{"compound": "calcium nickel phosphide (Ca₂NiP₂)", "space_group": "No. 12", "method": "DFT-r2SCAN", "volume per atom [Å^3/atom]": 19.6}
{"compound": "zirconium iron telluride (Zr₆FeTe₂)", "space_group": "No. 189", "method": "DFT-r2SCAN", "volume per atom [Å^3/atom]": 21.4}
{"compound": "scandium palladium silicide (ScPdSi)", "space_group": "No. 187", "method": "PET-MAD-S 1.6 (machine-learned potential)", "volume per atom [Å^3/atom]": 16.6}
{"compound": "ordered SnS₀.₄Te₀.₆", "space_group": "No. 8", "system": "-1% biaxial strain parallel to (001)", "method": "DFT-PBEsol", "volume per atom [Å^3/atom]": 27.6}
{"compound": "BiCmTe₃", "space_group": "No. 160", "method": "r²SCAN+rVV10", "volume per atom [Å^3/atom]": 35.4}
{"compound": "Ba-Pd compound Ba₄Pd₃", "space_group": "No. 220", "method": "DFT-r2SCAN", "volume per atom [Å^3/atom]": 33.8}
{"compound": "scandium zirconium nitride (Sc₄ZrN₅)", "space_group": "No. 87", "system": "+1% biaxial strain parallel to (100)", "method": "DFT-HSE06", "volume per atom [Å^3/atom]": 11.6}
{"compound": "strontium zinc ruthenium oxide (Sr₆ZnRu₂O₁₂)", "space_group": "No. 12", "method": "DFT-r2SCAN", "volume per atom [Å^3/atom]": 13.8}
{"compound": "sodium calcium lead chloride (Na₂CaPbCl₈)", "space_group": "No. 10", "method": "r²SCAN+rVV10", "volume per atom [Å^3/atom]": 26.7}
{"compound": "CsPbBr₂Cl", "space_group": "No. 63", "method": "r²SCAN+rVV10", "volume per atom [Å^3/atom]": 36.2}
{"compound": "calcium tin germanide (CaSnGe)", "space_group": "No. 63", "method": "DFT-r2SCAN", "volume per atom [Å^3/atom]": 25.5}
{"compound": "La2AlTe", "space_group": "Cmcm", "method": "DFT-r2SCAN", "volume per atom [Å^3/atom]": 32.5}
{"compound": "Pt-Hg compound PtHg₂", "space_group": "No. 123", "method": "revPBE+D3", "volume per atom [Å^3/atom]": 21.9, "measured": "volume = 21.33 Å³/atom (diffraction)"}
{"compound": "Y4SiCSb", "space_group": "Cmcm", "method": "DFT-r2SCAN", "volume per atom [Å^3/atom]": 24.7}
{"compound": "yttrium chromium sulfide (Y₂Cr₂S₅)", "space_group": "No. 61", "method": "r²SCAN+rVV10", "volume per atom [Å^3/atom]": 19.8}
{"compound": "Zr2Fe2Cu", "space_group": "C2/c", "method": "HISS", "volume per atom [Å^3/atom]": 15.5}